lithium borocarbide (LiBC) (space group No. 194); r²SCAN; highest polar LO phonon frequency 1277 cm-1
hafnium zirconium titanium nitride Hf2ZrTiN4 (space group No. 12), -3% (100) biaxial strain; r²SCAN; density of electronic states g(E) within roughly 0.2 eV on either side of the Fermi level 0.334 states/eV per atom; strain energy 33.51 meV atom⁻¹; ⟨σ_∥⟩ (tension positive) -16.45 GPa
potassium lead uranium selenide K2PbUSe4 (space group No. 10); r2SCAN+rVV10; nearest-neighbour bond length d(U–Se) 2.80 Å; nearest-neighbour bond length d(Pb–Se) 3.05 Å; nearest-neighbour bond length d(K–Se) 3.21 Å
hexagonal Ti3Al(0001) on cubic BaTe(100); r2SCAN+rVV10 with HSE06 band edges (remark: this method failed a lab check: a barrier's change between two metals on one substrate); n-type Schottky barrier 0.04 eV; p-type Schottky barrier 2.00 eV
amorphous Te0.49Ge0.37Sb0.14; r2SCAN+rVV10 (remark: a learned potential made the glass); c_v (harmonic, 500 K) 0.232 J/g·K; c_v (harmonic, 600 K) 0.233 J/g·K
ytterbium iridium germanide YbIrGe3 (space group No. 107); r²SCAN; Re(ε) at 633 nm -8.1; imaginary permittivity ε″ at 633 nm 22
Ti2I3Br (space group No. 31); r2SCAN+U+rVV10 shifted to the HSE06 gap; refractive index n_a at 589 nm 2.27; n_b(589 nm) 2.21; refractive index along the c axis at 589 nm 2.12
MnBa2PoO6 (space group No. 225); r2SCAN+U; O-site V_zz 10.5 ×10²¹ V/m²; EFG asymmetry parameter η at the O site 0.00; unsigned quadrupole coupling constant (QCC) of O 6.49 MHz; position of the highest-frequency peak in the oxygen NQR spectrum 1.95 MHz
TaCu2AgTeSe3 (space group No. 8); r²SCAN; density ρ 6.27 g/cm3; formation energy with respect to competing phases 6 meV atom⁻¹; crystal binding energy relative to isolated atoms 4.07 eV/atom
Pt-Ga compound Pt3Ga (space group No. 140); r²SCAN; DOS at the Fermi level (SOC included) 0.56 per eV per atom
ilmenite-type LiNbO3 (space group R-3); LAK; mean atomic volume 12 Å³/atom; vs expt.: volume = 11.26 Å³/atom (diffraction)
silver copper fluoride AgCuF6 (space group No. 148); HSE; theoretical minimum vertical gap between the valence and conduction bands 3.10 eV